Computed values

kyanite (Al2SiO5) (P-1), temperature: 300
functional: HSE06 hybrid DFT
lattice thermal conductivity in its best direction at 300 K by the Boltzmann equation in HSE06: 25.32 W/(m K)
mean lattice thermal conductivity with one isotope of each element at 300 K by the Boltzmann equation in HSE06: 22.10 W/(m K)
share of the heat-carrying phonons' scattering that is by four-phonon collisions at 300 K by the Boltzmann equation in HSE06: 2.2 %
free path beyond which half of the heat is carried at 300 K by the Boltzmann equation in HSE06: 81.8 nm
lattice thermal conductivity along a at 300 K by the Boltzmann equation in HSE06: 20.41 W/(m K)
lattice thermal conductivity along b at 300 K by the Boltzmann equation in HSE06: 22.87 W/(m K)
experiment: thermal conductivity = 14.2 W/(m K) (kyanite, polycrystal, 298 K)

digallium pentatelluride (No. 87)
functional: G0W0 with spin-orbit coupling
calculated band gap: 1.6 eV
experiment: Ga2Te5 (I4/m): smallest direct gap = 1.36 eV (film, optical absorption corrected for scattering)

Mg2IrCu (Fm-3m)
functional: r2SCAN meta-GGA
bulk modulus: 115 GPa

Ba2Sr6RhPd (No. 225)
functional: r2SCAN meta-GGA
volume: 46 Å³ per atom

CuCd2InSe4 (No. 121)
functional: DFT (PBEsol)
lowest optical phonon at the zone centre (negative if imaginary): 46.71 cm⁻¹

Eu3TiO6 (No. 36)
functional: r2SCAN meta-GGA
electrons per atom (filled shells, Eu 5d): 1.1
band centre from the Fermi level (filled shells, Eu 5d): -4.09 eV
electrons per atom (filled shells, Eu 4f): 6.4
band centre from the Fermi level (filled shells, Eu 4f): -0.93 eV
electrons per atom (filled shells, Ti 3d): 2.1
band centre from the Fermi level (filled shells, Ti 3d): -4.77 eV

Co2ZnSi (001) surface (No. 123), spin polarisation off
functional: DFT (PBEsol)
surface energy: 2.2 J/m²

CrMnSi2 (P21), (100) surface
functional: r2SCAN meta-GGA
surface energy: 1.9 J/m²